Computed values

CaZn₂Sb₂ in P3̄m1 was studied in DFT (r2SCAN), where its atomic volume equals 26 Å^3/atom. Measurements on it find a volume of 25.50 Å³/atom (diffraction).